First-principles data

GW (G0W0 from PBE) gives AlAgS2 (P3m1, no. 156) a computed band gap of 2.83 eV. Measurements on AlAgS2 (chalcopyrite, I-42d) find a band gap of 3.13 eV. hybrid DFT (HSE06) predicts that V3K5F20 (C2/m, no. 12) has a computed band gap of 3.21 eV. r2SCAN+rVV10 gives PbF4 (I4_1/amd, no. 141) a bulk modulus of 68 GPa. r2SCAN+rVV10, from the Fermi surface predicts that Pd3S (Cmcm, no. 63) has a mean plasma frequency of 2.71 eV. DFT-PBEsol predicts that ordered CuBr0.5Cl0.5 (P-4m2, no. 115) has a density of 4.998 g/cm³, a mean distance to the nearest neighbour of 2.325 Å, a mean distance from Br to its 4 nearest neighbours of 2.423 Å and a mean distance from Cl to its 4 nearest neighbours of 2.293 Å. PET-OMAD-S (machine-learned potential) predicts that BPS4 (I-4) has a bulk modulus of 43 GPa. PBEsol on HSE06 bands+SOC gives half-Heusler PtHfGe (ε_[001] = +0.8%, uniaxial) an electron mobility at 300 K (mean over directions) of 65.94 cm²/(V s), an electron mobility at 300 K (along the stress) of 72.53 cm²/(V s), an electron mobility at 300 K (across the stress, on average) of 62.63 cm²/(V s), a hole mobility at 300 K (mean over directions) of 207.1 cm²/(V s), a hole mobility at 300 K (along the stress) of 201.3 cm²/(V s) and a hole mobility at 300 K (across the stress, on average) of 210.0 cm²/(V s). HSE (33% exact exchange) with charged-cell correction gives GaP, doped with 10^18.8 cm⁻³ Zn, grown at 1000 °C with anion share 0.45 and 10^−1 bar of hydrogen, annealed at 550 °C an acceptor level of 0.0474 eV. DFT (r2SCAN) gives B1 HfC (ε_[001] = +3%, uniaxial) a lowest optical phonon at the zone centre (negative if imaginary) of 332.4 cm⁻¹, a resistivity from phonons at 300 K (in the basal plane) of 14.49 μΩ cm, a resistivity from phonons at 300 K (along c) of 17.93 μΩ cm, an electron-phonon coupling constant λ of 0.214 and an electrons' mean free path at 300 K of 21.23 nm. When unstrained HfC (Fm-3m) is measured, the resistivity is 37 μΩ cm (298 K). When unstrained HfC (cubic, Fm-3m) is measured, the resistivity is 40 μΩ cm (293 K). r2SCAN+rVV10 gives Ir2CaSi2 (I4/mmm, no. 139) a net magnetic moment of 0.00 μB/atom. DFT (r2SCAN) gives Be3Si2B2O10 (Pbcn) a formation energy of -2.80 eV/atom. DFT-PBEsol predicts that ordered CdS0.5Te0.5 (R-3m, no. 166) has a density of 6.837 g/cm³, a mean distance to the nearest neighbour of 2.808 Å, a lattice constant a of 4.008 Å, a lattice constant c of 20.13 Å and a mean distance from the Cd site to its 6 nearest neighbours of 2.862 Å. DFT (r2SCAN) predicts that CaLu2Au3 (P-3m1) has a volume of 22.0 Å³/atom. PET-OMAD-S (machine-learned potential) gives Cd2BaSb2 (P-3m1, no. 164) (remark: without LO-TO splitting) a highest zone-center phonon frequency of 137 cm-1. DFT (r2SCAN) gives Rh2YSi2 (I4/mmm, no. 139) a density of 7.17 g/cm³, an energy above competing phases of -101 meV/atom, a cohesive energy of 6.06 eV/atom and a states at Fermi level of 0.44 per eV per atom. DFT-PBE predicts that PtTi3 (Pm-3n, no. 223) has a formation energy of -0.63 eV/atom. DFT (r2SCAN) gives NiTa2H2 (I4/mmm, no. 139) a density of 13.68 g/cm³, an energy above competing phases of 86 meV/atom, a cohesive energy of 5.20 eV/atom and a states at Fermi level of 0.46 per eV per atom. r2SCAN, of the electrons alone, at long wavelengths predicts that ordered Zr0.5Ti0.5O2 (Pc, no. 7) has a refractive index of 2.377 and a birefringence of 0.185. When Zr0.5Ti0.5O2 (Pbcn) is measured, the refractive index is 2.2 (film, at 500 nm). DFT-PBE predicts that Co6WTa (P-6m2, no. 187) has a volume of 11.7 Å³/atom. DFT (r2SCAN) predicts that InLaBa2Se5 (Cmc2_1, no. 36) (gap: HSE06, wavelength: 589, thickness: 500) has a computed Kane energy of the transition across the least direct gap of 0.95 eV. DFT (r2SCAN) gives NiKRbP2 (Cmcm, no. 63) a density of 3.23 g/cm³, an energy above competing phases of -12 meV/atom and a cohesive energy of 3.19 eV/atom. DFT (r2SCAN) predicts that BeRu2Y2B3 (Pc, no. 7) has a volume of 12.9 Å³/atom. DFT-PBEsol gives KO3Br (R3m, no. 160) a shear modulus (Hill average) of 14.60 GPa, a Young's modulus (Hill average) of 35.66 GPa, an elastic constant C11 of 48.69 GPa, an elastic constant C12 of 14.63 GPa and an elastic constant C13 of 13.37 GPa. DFT (r2SCAN) gives CrB-type ScSi (Cmcm, no. 63) a spin polarisation of the current, negative for the minority spin of 0.0 %. DFT (r2SCAN) predicts that VBiPb2O6 (Cmc2_1, no. 36) has a density of 7.77 g/cm³, an energy above competing phases of 7 meV/atom and a cohesive energy of 4.76 eV/atom. DFT-PBEsol predicts that SnKSb (P6_3mc, no. 186) (remark: without LO-TO splitting) has a highest zone-center phonon frequency of 176 cm-1. DFT-PBE gives wurtzite ZnS (P63mc) (+0.75% biaxial strain in the (0001) plane) a volume of 20.4 Å³/atom. Experimentally, unstrained ZnS (P63mc) has a volume of 19.81 Å³/atom (diffraction). r2SCAN+rVV10 predicts that ZrYSb (P4/nmm, no. 129) has a density of 6.61 g/cm³, an energy above competing phases of -36 meV/atom, a cohesive energy of 5.35 eV/atom and a states at Fermi level of 0.69 per eV per atom. DFT-PBEsol predicts that Zr3LuS6 (C2/m, no. 12) (wavelength: 633, thickness: 200) has a least plasma energy over polarisations of 3.15 eV, a ratio of the second-greatest to the greatest of the three principal plasma energies of 0.97, a reflectance at 633 nm of 26 %, a plasmonic quality −ε1/ε2 at 633 nm of 0.00, a lightness L* of 57 and a redness a* of 2. r2SCAN+U gives MnPbLi2F6 (R3, no. 146) (remark: the magnetic order is undecided) a largest atomic moment of 4.27 μB, a magnetisation of 0.00 T and a lead of parallel spins over the best other order of 0.0 meV per magnetic atom. r2SCAN+rVV10 gives BaCsCl3 (P4/mbm, no. 127) a density of 3.20 g/cm³, an energy above competing phases of 86 meV/atom and a cohesive energy of 4.06 eV/atom. optB86b-vdW gives C3H3O3N3 (R32) a computed band gap of 4.58 eV.